Calculated properties

* cubic UTc3C (No. 221), (110) face: DFT (PBEsol) work function 4.06 eV
* PtTe2 (P-3m1), (10-10) surface, 14.0 Å film: AM05 work function 4.73 eV [lab value: PtTe2 (1T, P-3m1): work function 4.65 eV (single crystal, (001) face, ultraviolet photoelectron spectroscopy)]
* monoclinic ordered Zr0.5Ti0.5GeSi (No. 5), (100) face, 6.6 Å film: DFT (PBEsol) work function 4.14 eV
* rhombohedral ZrNbC2 (No. 166), (11-20) face, 9.6 Å film: DFT (PBEsol) work function 3.56 eV
* 1T-titanium diselenide, two-dimensional crystal, 1 layer: DFT (PBE) work function 5.25 eV
* cubic MgCuSn (No. 216), (110) face: r2SCAN meta-GGA work function 4.29 eV
* L12 FePd3, (111) face, 4.4 Å film: DFT (PBEsol) work function 5.14 eV
* orthorhombic NiPtGe (No. 62), (210) face, no spin: r2SCAN meta-GGA work function 4.99 eV
* hexagonal CaAcNi4 (No. 186), (10-10) face, no spin: r2SCAN meta-GGA work function 2.61 eV
* cubic WTc6Pt (No. 225), (110) face: r²SCAN+rVV10 work function 4.54 eV
* CaF2-type nickel disilicide, (111) face, 15.6 Å film: DFT (PBE) work function 4.58 eV [lab value: NiSi2 (Fm-3m): work function 5.03 eV]
* orthorhombic Ag3CuSn2 (No. 71), (010) face, 6.3 Å film: DFT (PBE) work function 4.11 eV
* europium monoxide (EuO), thin film exposing the (110) face, about 9 Å thick: DFT (PBEsol) work function 2.37 eV
* AlCu, thin film exposing the (11-20) face, about 10 Å thick: r²SCAN+D3(BJ) work function 4.13 eV
* tetragonal Nb5Sb4 (No. 87), (001) face, 5.4 Å film: DFT (PBEsol) work function 4.47 eV
* HfWNi4, thin film exposing the (100) face, about 8 Å thick ({001} on the underlying tetragonal axes), with Pt for the outermost Ni: DFT (PBEsol) work function 5.19 eV